Simulation summary

Formula	Symmetry	System	Functional	Remark	Volume per atom [Å³/atom]	experiment
MgGa₂O₄ (magnesium gallate)	Cmcm	-	hybrid DFT (HSE06)	-	9.4	-
Ba4Cu4Sn19	I-43m	-	r2SCAN+rVV10	-	29.5	-
LaSc₇	Fm3̄m	-	DFT (r2SCAN)	-	26.2	-
Au₂InPd₂	C2/m	-	DFT (r2SCAN)	-	16.9	-
La3Cu2Ga9	Immm	-	DFT (r2SCAN)	-	19.6	-
FrI₃V	P6₃/mmc	-	r2SCAN+U+rVV10	-	39.2	-
C₆H₄N₆O₈Pb₃	C2/c	-	r2SCAN+rVV10	-	11.0	volume = 11.36 Å³/atom (293 K, diffraction)
CNNb₄P₂	P3̄m1	-	DFT-PBEsol	-	13.2	-
2H-WTe2	P63/mmc	-	vdW-DF-C09	-	24.8	-
Ca₂Cu₄GeSn₃	P4̄m2	-	DFT (r2SCAN)	-	20.1	-
CdInTi₁₀	C2/m	-	optPBE-vdW	-	17.9	-
Ge₃SeSn₂Te₄	R3m	-1.6% biaxial strain in the (11-20) plane	r2SCAN+rVV10	-	27.5	-
AgCl₄Cs	C2/c	-	r2SCAN+rVV10	-	29.2	-
AgMg3Zn2	Amm2	-	hybrid DFT (HSE06)	-	18.2	-
Cu3In2Bi	Amm2	at 5 GPa	DFT-PBEsol	-	17.8	-
CoGaMn₂	F4̄3m	-	hybrid DFT (HSE06)	doubtful	14.8	-
InSe₃	P1	-	r2SCAN+rVV10	-	28.7	-
MgPt3O6	Cmmm	-	DFT (r2SCAN)	-	11.3	-
Ga₂Ra	P6/mmm	-	DFT (r2SCAN)	-	30.6	-
SeTe₇Zn₈	P3m1	-1% biaxial strain in the (10-10) plane	Stillinger-Weber (force field)	-	27.3	-
C10H16N4O4	P21/c	at 2 GPa	r2SCAN+D3(BJ)	-	8.4	C10H16N4O4 (P21/c) at ambient pressure: volume = 9.65 Å³/atom (diffraction)
GaLaO₆Y₂	Pmmm	-	DFT (r2SCAN)	-	14.7	-
HMo₅TaTe₈	P3₁	-	DFT (r2SCAN)	-	25.0	-
Ge₄Ru₃W	R3	-	PET-OMat-S (machine-learned potential)	-	15.0	-